{"compound": "EuNi2Ru2B4", "space_group": "P42", "method": "PBE", "volume [Å³ per atom]": 11.6}
{"compound": "cubic GaLi", "space_group": "Fd-3m", "system": "-3% biaxial strain parallel to (001), zero out-of-plane strain", "method": "vdW-DF2", "calculated energy gap [eV]": 0.00}
{"compound": "orthorhombic SiGe", "space_group": "Ama2", "method": "MACE-MPA-0 (machine-learned potential)", "remark": "without LO-TO splitting", "top zone-centre optical mode [cm^-1]": 396, "measured": "Si0.5Ge0.5 (diamond-type random alloy, Fd-3m): highest zone-centre phonon 490 cm⁻¹ (film, 300 K, Raman scattering)"}
{"compound": "hexagonal gallium sesquioxide", "space_group": "P63/mmc", "method": "r2SCAN", "crystal density [g/cc]": 6.11, "cohesive energy Ec [eV atom⁻¹]": 4.85, "measured": "Ga2O3 (alpha, R-3c): density 6.44 g/cm³; Ga2O3 (β, monoclinic, C2/m): cohesive energy 4.9031 eV per atom (0 K)"}